First-principles data

## NaBa$_{3}$NpO$_{6}$ (R$\bar{3}$c, No. 167)
r2SCAN meta-GGA results
V/N: 18 Å³ per atom

## Rh$_{3}$Te$_{2}$ (Cmcm, No. 63)
r2SCAN meta-GGA results
V/N: 18 Å³ per atom
measured: volume = 17.70 Å³/atom (diffraction)

## Ti$_{3}$Al$_{2}$O (P4$_{1}$32, No. 213)
r2SCAN meta-GGA results
V/N: 14 Å³ per atom

## WCr$_{7}$ (R$\bar{3}$m, No. 166)
r2SCAN meta-GGA results
V/N: 13 Å³ per atom

## NaBaLaWO6 (F-43m)
HSE06 hybrid DFT results
V/N: 16 Å³ per atom

## Rb$_{2}$MgGeTe$_{4}$ (I$\bar{4}$2m, No. 121), -0.8% biaxial strain in the (100) plane
MACE-MPA-0 (machine-learned potential) results
V/N: 37 Å³ per atom

## LaBSe$_{3}$ (Pna2$_{1}$, No. 33)
r2SCAN meta-GGA results
V/N: 24 Å³ per atom

## HfTiGe (P4/nmm), +2% biaxial strain in the (110) plane
PET-OMAD-S (machine-learned potential) results
V/N: 18 Å³ per atom